DFT (PBEsol) gives anti-CdCl2-type Cs2O in R-3m (at 4.5 GPa) a frequency of the lowest Γ-point optical mode (negative values denote imaginary frequencies) of 66.82 cm⁻¹, an average linear CTE at 300 K of 16.50 ppm/K, a linear thermal expansivity normal to the c-axis at 300 K of 44.12 ppm/K, an α$_{c}$ at 300 K of -38.72 ppm/K, a Grüneisen parameter at 300 K of 1.298 and a heat capacity C$_{p}$ at 300 K of 72.81 J/(mol K). Experimentally, Cs2O (R-3m) at ambient pressure has a heat capacity of 76 J/(mol K) (298 K).
DFT (PBEsol) predicts that OsO2 in P42/mnm has a frequency of the lowest Γ-point optical mode (negative values denote imaginary frequencies) of 153.4 cm⁻¹, an average linear CTE at 300 K of 2.362 ppm/K, a Grüneisen parameter at 300 K of 0.763, a heat capacity C$_{p}$ at 300 K of 54.60 J/(mol K) and a standard entropy at 298.15 K of 52.14 J/(mol K). In the lab, it shows a linear thermal expansion coefficient of 2.1 10⁻⁶/K (rutile, in the basal plane, 298 K), a heat capacity of 13.646 cal/(mol K) (298 K) and a standard entropy of 12.4 cal/(mol K) (298 K).
DFT (PBEsol) predicts that Ti2Sn in P63/mmc has a frequency of the lowest Γ-point optical mode (negative values denote imaginary frequencies) of 66.13 cm⁻¹, an average linear CTE at 300 K of 10.72 ppm/K, a linear thermal expansivity normal to the c-axis at 300 K of 8.791 ppm/K, an α$_{c}$ at 300 K of 14.59 ppm/K, a Grüneisen parameter at 300 K of 1.805 and a heat capacity C$_{p}$ at 300 K of 72.63 J/(mol K).
DFT (PBEsol) predicts that B19 MoIr in Pmma, no. 51 has a frequency of the lowest Γ-point optical mode (negative values denote imaginary frequencies) of 110.7 cm⁻¹, an average linear CTE at 300 K of 5.842 ppm/K, a Grüneisen parameter at 300 K of 2.188, a heat capacity C$_{p}$ at 300 K of 48.50 J/(mol K) and a standard entropy at 298.15 K of 63.56 J/(mol K).
DFT (PBEsol) gives WC-type NbN a frequency of the lowest Γ-point optical mode (negative values denote imaginary frequencies) of 525.9 cm⁻¹, an average linear CTE at 300 K of 4.180 ppm/K, a linear thermal expansivity normal to the c-axis at 300 K of 4.394 ppm/K, an α$_{c}$ at 300 K of 3.752 ppm/K, a Grüneisen parameter at 300 K of 1.490 and a heat capacity C$_{p}$ at 300 K of 36.64 J/(mol K). Experiment gives NbN (cubic, Fm-3m) a heat capacity of 45 J/(mol K). Experiment gives NbN (fcc, Fm-3m) a linear thermal expansion coefficient of 10.1 10⁻⁶/K. Experiment gives NbN (phase not stated) a linear thermal expansion coefficient of 10.1 10⁻⁶/K (293 to 543 K).
DFT (PBEsol) predicts that tetragonal TaRuCo$_{2}$ in P4/mmm, no. 123 has a frequency of the lowest Γ-point optical mode (negative values denote imaginary frequencies) of 140.9 cm⁻¹, an average linear CTE at 300 K of 7.572 ppm/K, a Grüneisen parameter at 300 K of 2.017, a heat capacity C$_{p}$ at 300 K of 97.28 J/(mol K) and a standard entropy at 298.15 K of 122.00 J/(mol K).
DFT (PBEsol) gives tetragonal RbLiO in P4/nmm, no. 129 a frequency of the lowest Γ-point optical mode (negative values denote imaginary frequencies) of 62.53 cm⁻¹, a heat capacity C$_{p}$ at 300 K of 63.30 J/(mol K) and a standard entropy at 298.15 K of 78.90 J/(mol K).
PET-OMAD-S (machine-learned potential) gives InGaN2 in R3m a frequency of the lowest Γ-point optical mode (negative values denote imaginary frequencies) of 101.3 cm⁻¹, an average linear CTE at 300 K of 4.563 ppm/K, a linear thermal expansivity normal to the c-axis at 300 K of 4.988 ppm/K, an α$_{c}$ at 300 K of 3.713 ppm/K, a Grüneisen parameter at 300 K of 0.865 and a heat capacity C$_{p}$ at 300 K of 76.00 J/(mol K).
PET-OMAD-S (machine-learned potential) predicts that trigonal RuRh in P$\bar{3}$m1, no. 164 has a frequency of the lowest Γ-point optical mode (negative values denote imaginary frequencies) of 124.0 cm⁻¹, an average linear CTE at 300 K of 6.822 ppm/K, a linear thermal expansivity normal to the c-axis at 300 K of 5.678 ppm/K, an α$_{c}$ at 300 K of 9.109 ppm/K, a Grüneisen parameter at 300 K of 2.198 and a heat capacity C$_{p}$ at 300 K of 46.96 J/(mol K).
DFT (PBEsol) predicts that cubic AuAgLi$_{2}$ in Fm$\bar{3}$m, no. 225 has a frequency of the lowest Γ-point optical mode (negative values denote imaginary frequencies) of 88.01 cm⁻¹, an average linear CTE at 300 K of 28.67 ppm/K, a Grüneisen parameter at 300 K of 2.062, a heat capacity C$_{p}$ at 300 K of 93.64 J/(mol K) and a standard entropy at 298.15 K of 135.56 J/(mol K).
PET-OMAD-S (machine-learned potential) predicts that tetragonal Co$_{2}$HfSi$_{2}$ in I4/mmm, no. 139 has a frequency of the lowest Γ-point optical mode (negative values denote imaginary frequencies) of 138.2 cm⁻¹, an average linear CTE at 300 K of 8.556 ppm/K, a Grüneisen parameter at 300 K of 1.785, a heat capacity C$_{p}$ at 300 K of 107.55 J/(mol K) and a standard entropy at 298.15 K of 121.90 J/(mol K).
DFT (PBEsol) gives cubic Al$_{3}$Pt in Pm$\bar{3}$n, no. 223 a frequency of the lowest Γ-point optical mode (negative values denote imaginary frequencies) of 88.63 cm⁻¹, an average linear CTE at 300 K of 20.66 ppm/K, a Grüneisen parameter at 300 K of 3.365, a heat capacity C$_{p}$ at 300 K of 97.56 J/(mol K) and a standard entropy at 298.15 K of 137.24 J/(mol K).
DFT (PBEsol) predicts that rhombohedral KScO$_{2}$ in R$\bar{3}$m, no. 166 has a frequency of the lowest Γ-point optical mode (negative values denote imaginary frequencies) of 126.7 cm⁻¹, an average linear CTE at 300 K of 12.65 ppm/K, a linear thermal expansivity normal to the c-axis at 300 K of 11.38 ppm/K, an α$_{c}$ at 300 K of 15.20 ppm/K, a Grüneisen parameter at 300 K of 1.588 and a heat capacity C$_{p}$ at 300 K of 84.24 J/(mol K).
DFT (PBEsol) predicts that PdAl in P213 has a frequency of the lowest Γ-point optical mode (negative values denote imaginary frequencies) of 131.1 cm⁻¹, an average linear CTE at 300 K of 10.48 ppm/K, a Grüneisen parameter at 300 K of 1.971, a heat capacity C$_{p}$ at 300 K of 46.60 J/(mol K) and a standard entropy at 298.15 K of 57.04 J/(mol K).
DFT (PBEsol) gives V2C in P-3m1 a frequency of the lowest Γ-point optical mode (negative values denote imaginary frequencies) of 227.2 cm⁻¹, an average linear CTE at 300 K of 4.946 ppm/K, a linear thermal expansivity normal to the c-axis at 300 K of 5.708 ppm/K, an α$_{c}$ at 300 K of 3.422 ppm/K, a Grüneisen parameter at 300 K of 1.218 and a heat capacity C$_{p}$ at 300 K of 55.56 J/(mol K). Experiment gives V2C (phase not stated) a heat capacity of 55.9 J/(mol K) (298 K).
DFT (PBEsol) gives tetragonal AgAl$_{3}$ in I4/mmm, no. 139 a frequency of the lowest Γ-point optical mode (negative values denote imaginary frequencies) of 108.3 cm⁻¹, an average linear CTE at 300 K of 21.60 ppm/K, a linear thermal expansivity normal to the c-axis at 300 K of 22.74 ppm/K, an α$_{c}$ at 300 K of 19.31 ppm/K, a Grüneisen parameter at 300 K of 2.492 and a heat capacity C$_{p}$ at 300 K of 98.84 J/(mol K).
DFT (PBEsol) predicts that chalcopyrite ZnGeP$_{2}$ in I$\bar{4}$2d, no. 122 has a frequency of the lowest Γ-point optical mode (negative values denote imaginary frequencies) of 92.66 cm⁻¹, an average linear CTE at 300 K of 5.316 ppm/K, a Grüneisen parameter at 300 K of 0.720, a heat capacity C$_{p}$ at 300 K of 87.88 J/(mol K) and a standard entropy at 298.15 K of 107.56 J/(mol K). Measurements on it find a linear thermal expansion coefficient of 5 10⁻⁶/K (tetragonal, single crystal, along c), a heat capacity of 92.8 J/(mol K) (single crystal) and a standard entropy of 121.4 J/(mol K).
DFT (PBE) gives fluorite-type PtAl$_{2}$ in Fm$\bar{3}$m, no. 225 a frequency of the lowest Γ-point optical mode (negative values denote imaginary frequencies) of 229.1 cm⁻¹, an average linear CTE at 300 K of 8.903 ppm/K, a Grüneisen parameter at 300 K of 1.588, a heat capacity C$_{p}$ at 300 K of 70.11 J/(mol K) and a standard entropy at 298.15 K of 90.45 J/(mol K).
PET-OMAD-S (machine-learned potential) predicts that tetragonal Zr$_{2}$TaC$_{3}$ in I4/mmm, no. 139 has a frequency of the lowest Γ-point optical mode (negative values denote imaginary frequencies) of 152.6 cm⁻¹, an average linear CTE at 300 K of 6.590 ppm/K, a Grüneisen parameter at 300 K of 1.813, a heat capacity C$_{p}$ at 300 K of 112.44 J/(mol K) and a standard entropy at 298.15 K of 110.34 J/(mol K).
DFT (PBEsol) predicts that wurtzite BAs in P63mc has a frequency of the lowest Γ-point optical mode (negative values denote imaginary frequencies) of 130.3 cm⁻¹, an average linear CTE at 300 K of 3.895 ppm/K, a linear thermal expansivity normal to the c-axis at 300 K of 3.793 ppm/K, an α$_{c}$ at 300 K of 4.098 ppm/K, a Grüneisen parameter at 300 K of 0.791 and a heat capacity C$_{p}$ at 300 K of 34.40 J/(mol K). Measurements on BAs (F-43m) find a linear thermal expansion coefficient of 4.2 10⁻⁶/K (298 K, X-ray diffraction). Measurements on BAs (cubic, F-43m) find a linear thermal expansion coefficient of 3.85 10⁻⁶/K (X-ray diffraction) and a Grüneisen parameter of 0.82. Measurements on BAs (zinc blende, F-43m) find a linear thermal expansion coefficient of 3.85 10⁻⁶/K (298 K, temperature-dependent X-ray diffraction). Measurements on BAs (zincblende, F-43m) find a heat capacity of 31.4 J/(mol K) (300 K).
DFT (PBEsol) predicts that ScAlN2 in P3m1 has a frequency of the lowest Γ-point optical mode (negative values denote imaginary frequencies) of 207.4 cm⁻¹, an average linear CTE at 300 K of 3.360 ppm/K, a Grüneisen parameter at 300 K of 0.688, a heat capacity C$_{p}$ at 300 K of 69.12 J/(mol K) and a standard entropy at 298.15 K of 56.28 J/(mol K).
DFT (PBEsol) predicts that tetragonal WNbSi$_{4}$ in P4/mmm, no. 123 has a frequency of the lowest Γ-point optical mode (negative values denote imaginary frequencies) of 165.4 cm⁻¹, an average linear CTE at 300 K of 6.809 ppm/K, a linear thermal expansivity normal to the c-axis at 300 K of 6.703 ppm/K, an α$_{c}$ at 300 K of 7.021 ppm/K, a Grüneisen parameter at 300 K of 1.622 and a heat capacity C$_{p}$ at 300 K of 131.58 J/(mol K).
DFT (PBEsol) predicts that tetragonal NaZnAs in P4/nmm, no. 129 has a frequency of the lowest Γ-point optical mode (negative values denote imaginary frequencies) of 69.02 cm⁻¹, an average linear CTE at 300 K of 22.11 ppm/K, a linear thermal expansivity normal to the c-axis at 300 K of 20.86 ppm/K, an α$_{c}$ at 300 K of 24.63 ppm/K, a Grüneisen parameter at 300 K of 1.406 and a heat capacity C$_{p}$ at 300 K of 73.86 J/(mol K).
PET-OMAD-S (machine-learned potential) predicts that 4H-Ag has a frequency of the lowest Γ-point optical mode (negative values denote imaginary frequencies) of 59.10 cm⁻¹, an average linear CTE at 300 K of 17.84 ppm/K, a linear thermal expansivity normal to the c-axis at 300 K of 21.44 ppm/K, an α$_{c}$ at 300 K of 10.63 ppm/K, a Grüneisen parameter at 300 K of 2.495 and a heat capacity C$_{p}$ at 300 K of 25.23 J/(mol K). In the lab, Ag (Fm-3m) shows a linear thermal expansion coefficient of 19 10⁻⁶/K (298 K), a linear thermal expansion coefficient of 18.9 10⁻⁶/K (298 K, CRC Handbook value) and a Grüneisen parameter of 2.36. In the lab, Ag (fcc, Fm-3m) shows a linear thermal expansion coefficient of 18.9 10⁻⁶/K and a heat capacity of 25.2 J/(mol K) (293 K).